First-principles data

In experiments on LaFeO3 (orthorhombic perovskite, Pnma), the saturation moment per atom is 0.0088 μB (single crystal, in a saturating field, weak ferromagnetic moment of canted antiferromagnet, bulk). With PBEsol+U, we obtain for rhombohedral LaFeO₃ [R-3c] (two-up, two-down spin sequence) a magnetic moment of 0.00 μB/atom.
In experiments on unstrained Ni0.5Pt0.5 (alloy, Fm-3m), the saturation moment per atom is 0.22 μB (average moment per atom). Calculations on rhombohedral PtNi [R-3m] (+1% biaxial strain parallel to (11-20)) with r2SCAN yield a magnetic moment of 0.57 μB/atom.
With r2SCAN, we obtain for tetragonal Sc₄Co₅Al [P4/mmm] a magnetic moment of 0.00 μB/atom.
With r2SCAN, we obtain for orthorhombic Ca₂LaHg₃ [Cmmm] a magnetic moment of 0.00 μB/atom.
Calculations on orthorhombic PuNiIr [Imma] with r2SCAN yield a magnetic moment of 1.63 μB/atom.
Calculations on rhombohedral SrCr₄Se₈ [R-3m] with r2SCAN+rVV10 yield a magnetic moment of 0.81 μB/atom.
With r2SCAN+U, we obtain for Ba5Co5O14 [C2] a magnetic moment of 0.38 μB/atom.
With PBEsol, we obtain for Ba2SrRuO6 [I4/m] (-0.5% biaxial strain in the (001) plane) (remark: not the ground state) a magnetic moment of 0.20 μB/atom.
Calculations on tetragonal Rb₃Cu₂F₆ [I4/mmm] with r2SCAN+U yield a magnetic moment of 0.09 μB/atom.
With r2SCAN, we obtain for Sc2Mn3Rh [P63/mmc] a magnetic moment of 0.41 μB/atom.
Calculations on MgNi3Si2 [Imm2] with PBEsol yield a magnetic moment of 0.00 μB/atom.
With BEEF-vdW, we obtain for hexagonal V₅Ge₃ [P6₃/mcm] (+3% biaxial strain parallel to (0001)) a magnetic moment of 0.25 μB/atom.
With r2SCAN+rVV10, we obtain for monoclinic Ta₅S₈ [C2/m] a magnetic moment of 0.00 μB/atom.
Calculations on TiV [Pm] with r2SCAN yield a magnetic moment of 0.00 μB/atom.
Calculations on orthorhombic Y₃Pt₂Ga₉ [Immm] with r2SCAN yield a magnetic moment of 0.00 μB/atom.
Calculations on rhombohedral Ca₅Pu₃N₈ [R-3m] with r2SCAN yield a magnetic moment of 0.62 μB/atom.